{"compound": "intermetallic Sr2Pt", "space_group": "#166", "method": "DFT-HSE06", "computed band gap [eV]": 0.00}
{"compound": "YPd3(111) [Pm-3m]/RbErO2(0001) [R-3m] junction", "method": "r2SCAN+rVV10", "shortest distance across [Å]": 3.60, "interface dipole [eV]": 2.67}
{"compound": "post-perovskite CaSnO3", "lab value": "CaSnO3 (Pnma): band gap = 4.4 eV (powder, diffuse reflectance)", "method": "r2SCAN with spin–orbit coupling", "r2SCAN gap with the coupling [eV]": 3.34}
{"compound": "intermetallic MgZrIrPt", "space_group": "#216", "method": "DFT-r2SCAN", "computed band gap [eV]": 0.00}
{"compound": "Hg3H2As2O8", "space_group": "#15", "method": "r2SCAN+rVV10", "mean electron effective mass [electron masses]": 0.71}
{"compound": "Ag6TeS2", "space_group": "#15", "method": "DFT-r2SCAN", "mean Bader basin volume (Ag) [Å³]": 20.2, "mean Bader basin volume (Te) [Å³]": 29.9, "mean Bader basin volume (S) [Å³]": 22.7}
{"compound": "TaNiB (tantalum nickel boride)", "space_group": "#189", "system": "(21-31) surface plane, spin polarisation off", "method": "DFT-r2SCAN", "surface energy [J/m²]": 3.21}
{"compound": "ZnP2(001) [P4_32_12]/Nd2O3(01-11) [P-3m1] junction", "method": "r2SCAN+rVV10", "work of separation [J/m²]": 0.680, "shortest distance across [Å]": 1.97, "interface dipole [eV]": 0.920}